Computed values

r²SCAN+rVV10, quasi-harmonic to first order, at constant pressure, with the electrons' part, if any run on aluminum antimonide (AlSb) (space group F-43m) finished: heat capacity at constant pressure at 300 K by r2SCAN = 45.4 J/(mol K); vs measured: heat capacity 48.4 J/(mol K) (zincblende)
r²SCAN+rVV10 run on copper aluminum chloride (CuAl2Cl8) (space group P21/c) finished: isochoric heat capacity (50 K) = 94 J/(mol K), isochoric heat capacity (100 K) = 161 J/(mol K), isochoric heat capacity (200 K) = 220 J/(mol K), isochoric heat capacity (298 K) = 244 J/(mol K), isochoric heat capacity (600 K) = 266 J/(mol K), isochoric heat capacity (1000 K) = 272 J/(mol K)
PBEsol, harmonic run on TlScS2 (space group P63/mmc) finished: ratio of the lowest phonon gap's upper edge to its lower (1 if there is no gap) by PBEsol = 1, zero-point energy by PBEsol = 31.6 meV per atom, vibrational entropy at 298 K by PBEsol = 145.2 J/(mol K)
DFT (r2SCAN) run on hafnium rhodium arsenide (Hf2RhAs) (space group P21/m) finished: energy above hull = 93 meV/atom, cohesive energy = 6.21 eV/atom, states at Fermi level = 0.59 per eV per atom, unenhanced Sommerfeld coefficient = 5.56 mJ/(mol K²), density = 12.07 g/cm³, formation energy with spin-orbit coupling = -0.956 eV/atom
DFT (r2SCAN) run on Ti5MoIn2 (space group I4/mmm) finished: energy above hull = 22 meV/atom, cohesive energy = 4.45 eV/atom, states at Fermi level = 0.59 per eV per atom, unenhanced Sommerfeld coefficient = 11.20 mJ/(mol K²), density = 6.60 g/cm³
r²SCAN+rVV10 run on Sr4AsP2 (space group I-42d) finished: energy above hull = 59 meV/atom, cohesive energy = 3.82 eV/atom, states at Fermi level = 0.91 per eV per atom, unenhanced Sommerfeld coefficient = 14.91 mJ/(mol K²), density = 4.05 g/cm³
DFT-PBEsol run on Co-Al compound CoAl2 (space group Fm-3m) finished: mean linear thermal expansion coefficient at 300 K = 9.275 10⁻⁶/K, mean Grüneisen parameter at 300 K = 1.363, heat capacity at constant pressure at 300 K = 68.61 J/(mol K), entropy at 298.15 K = 74.88 J/(mol K)
DFT (r2SCAN) run on rubidium scandium oxide (RbScO2) (space group P63/mmc) finished: isochoric heat capacity (50 K) = 14.4 J/(mol K), isochoric heat capacity (100 K) = 38.0 J/(mol K), isochoric heat capacity (200 K) = 70.0 J/(mol K), isochoric heat capacity (298 K) = 83.6 J/(mol K), isochoric heat capacity (600 K) = 95.2 J/(mol K), isochoric heat capacity (1000 K) = 98.0 J/(mol K)
DFT (r2SCAN) run on Ca-La-Mg compound CaLa2Mg (space group P4mm) finished: energy above hull = 43 meV/atom, cohesive energy = 2.94 eV/atom, states at Fermi level = 1.01 per eV per atom, unenhanced Sommerfeld coefficient = 9.48 mJ/(mol K²), density = 3.99 g/cm³
DFT (r2SCAN) run on Ba-Cu-Al compound BaCu2Al2 (space group I4/mmm) finished: energy above hull = 111 meV/atom, cohesive energy = 3.58 eV/atom, states at Fermi level = 0.49 per eV per atom, unenhanced Sommerfeld coefficient = 5.80 mJ/(mol K²), density = 4.89 g/cm³
DFT (r2SCAN) run on LiMgPtSn (space group F-43m) finished: energy above hull = 0.0 meV/atom, cohesive energy = 3.77 eV/atom, states at Fermi level = 0.26 per eV per atom, unenhanced Sommerfeld coefficient = 2.44 mJ/(mol K²), density = 8.59 g/cm³, formation energy with spin-orbit coupling = -0.694 eV/atom
DFT (r2SCAN) run on Cu3Au12Al (space group P4/mmm) finished: energy above hull = 36 meV/atom, cohesive energy = 3.58 eV/atom, states at Fermi level = 0.31 per eV per atom, unenhanced Sommerfeld coefficient = 11.5 mJ/(mol K²), density = 16.45 g/cm³, formation energy with spin-orbit coupling = -0.071 eV/atom
PBEsol+DMFT run on chromium iron telluride (CrFe3Te4) (space group P-43m), biaxially strained by -3% in the (001) plane, cell otherwise fixed finished: electronic heat capacity coefficient γ = 100.88 mJ/(mol K²)
r²SCAN+rVV10 run on amorphous Ge24Se50Te26 (remark: a learned potential made the glass) finished: vibrational entropy at 300 K = 5.17 k_B per atom, zero-point energy = 25.5 meV/atom
DFT (r2SCAN) run on CaIr2Ga2 (space group P4/nmm) finished: energy above hull = 0.0 meV/atom, cohesive energy = 5.06 eV/atom, states at Fermi level = 0.32 per eV per atom, unenhanced Sommerfeld coefficient = 3.70 mJ/(mol K²), density = 10.31 g/cm³, formation energy with spin-orbit coupling = -0.639 eV/atom
DFT-PBEsol run on lanthanum vanadium oxide (LaVO4) (space group I41/a), initial structure: C2/c finished: lowest optical phonon at the zone centre (negative if imaginary) = 105.1 cm⁻¹, mean linear thermal expansion coefficient at 300 K = 6.754 10⁻⁶/K, mean Grüneisen parameter at 300 K = 1.146, heat capacity at constant pressure at 300 K = 115.08 J/(mol K), entropy at 298.15 K = 124.56 J/(mol K); vs measured: LaVO4 (P21/c): linear thermal expansion coefficient 9.74 10⁻⁶/K (303 to 1173 K, high-temperature powder XRD)
DFT (r2SCAN) run on lithium hafnium sulfide (LiHf2S4) (space group C2/m) finished: energy above hull = 0.0 meV/atom, cohesive energy = 5.50 eV/atom, states at Fermi level = 0.30 per eV per atom, unenhanced Sommerfeld coefficient = 4.90 mJ/(mol K²), density = 5.81 g/cm³, formation energy with spin-orbit coupling = -1.767 eV/atom
DFT (r2SCAN) run on palladium platinum gold boride (PdPtAuB) (space group R3m) finished: energy above hull = 71 meV/atom, cohesive energy = 5.01 eV/atom, states at Fermi level = 0.24 per eV per atom, unenhanced Sommerfeld coefficient = 2.32 mJ/(mol K²), density = 14.66 g/cm³, formation energy with spin-orbit coupling = -0.145 eV/atom
DFT (r2SCAN) run on Hf6CrSn2 (space group P-62m) finished: energy above hull = 18 meV/atom, cohesive energy = 5.59 eV/atom, states at Fermi level = 0.65 per eV per atom, unenhanced Sommerfeld coefficient = 13.68 mJ/(mol K²), density = 11.85 g/cm³, formation energy with spin-orbit coupling = -0.242 eV/atom
PET-OMat, anharmonic (SCPH), at 300 K, on a structure that the potential relaxed and DFT didn't run on Ca3Cu8O11 (space group P2/m), temperature: 300 finished: volume at 300 K by SCPH in a learned potential = 12.58 Å³ per atom, vibrational entropy at 300 K by SCPH in a learned potential = 539 J/(mol K)
r²SCAN+U+rVV10 run on rubidium cobalt chloride (Rb3Co2Cl8) (space group R-3m) finished: energy above hull = 46 meV/atom, states at Fermi level = 0.57 per eV per atom, unenhanced Sommerfeld coefficient = 17.3 mJ/(mol K²), density = 2.90 g/cm³
DFT (r2SCAN) run on amorphous W–Si–N (36 at.% W, 14 at.% Si and 50 at.% N) (remark: a learned potential made the glass) finished: states at Fermi level = 0.22 per eV per atom, bare Sommerfeld coefficient = 0.61 ×10⁻⁴ k_B/K per atom
r²SCAN+U run on silver copper fluoride (AgCuF4) (space group I4/mcm) finished: energy above hull = 93 meV/atom, states at Fermi level = 0.62 per eV per atom, unenhanced Sommerfeld coefficient = 8.70 mJ/(mol K²), density = 5.63 g/cm³
DFT (r2SCAN) run on YVS3 (space group Pnma) finished: isochoric heat capacity (50 K) = 23.0 J/(mol K), isochoric heat capacity (100 K) = 62.5 J/(mol K), isochoric heat capacity (200 K) = 101.0 J/(mol K), isochoric heat capacity (298 K) = 113.0 J/(mol K), isochoric heat capacity (600 K) = 121.5 J/(mol K), isochoric heat capacity (1000 K) = 123.5 J/(mol K)
DFT (r2SCAN) run on niobium cobalt arsenide (NbCoAs) (space group Pnma) finished: energy above hull = 32 meV/atom, cohesive energy = 5.17 eV/atom, states at Fermi level = 0.40 per eV per atom, unenhanced Sommerfeld coefficient = 2.85 mJ/(mol K²), density = 9.01 g/cm³
DFT-PBEsol run on Ru-Ir-Ga compound RuIrGa2 (space group Fm-3m) finished: lowest optical phonon at the zone centre (negative if imaginary) = 142.4 cm⁻¹, mean linear thermal expansion coefficient at 300 K = 9.389 10⁻⁶/K, mean Grüneisen parameter at 300 K = 2.316, heat capacity at constant pressure at 300 K = 97.00 J/(mol K), entropy at 298.15 K = 132.20 J/(mol K)
PBEsol+DMFT run on Nb-Fe-Ga compound Nb2FeGa3 (space group P63/mmc), (10-10) surface plane, 8.7 Å thick film finished: electronic heat capacity coefficient γ = 14.346 mJ/(mol K²)
DFT (r2SCAN) run on Li-Au-Ga compound Li2AuGa (space group F-43m) finished: energy above hull = 0.0 meV/atom, cohesive energy = 2.88 eV/atom, states at Fermi level = 0.28 per eV per atom, unenhanced Sommerfeld coefficient = 2.68 mJ/(mol K²), density = 7.93 g/cm³, formation energy with spin-orbit coupling = -0.541 eV/atom
PBEsol+DMFT run on niobium germanide (NbGe) (space group Immm), under uniaxial strain of -1.5% in the [100] direction finished: electronic heat capacity coefficient γ = 1.426 mJ/(mol K²)
r²SCAN+U run on manganese tin oxide (MnSnO4) (space group I-4m2) finished: vibrational entropy (100 K) = 22.8 J/(mol K), vibrational entropy (200 K) = 66.6 J/(mol K), vibrational entropy (298 K) = 106.2 J/(mol K), vibrational entropy (600 K) = 194.4 J/(mol K), vibrational entropy (1000 K) = 266.4 J/(mol K)
r²SCAN+rVV10 run on TbFe(CN)6·4H2O (space group Cmcm) finished: vibrational entropy (50 K) = 39 J/(mol K), vibrational entropy (100 K) = 125 J/(mol K), vibrational entropy (200 K) = 294 J/(mol K), vibrational entropy (298 K) = 434 J/(mol K), vibrational entropy (600 K) = 741 J/(mol K), vibrational entropy (1000 K) = 1004 J/(mol K)
PBEsol+DMFT run on tantalum ruthenium nitride (TaRuN) (space group P4/nmm) finished: electronic heat capacity coefficient γ = 5.019 mJ/(mol K²)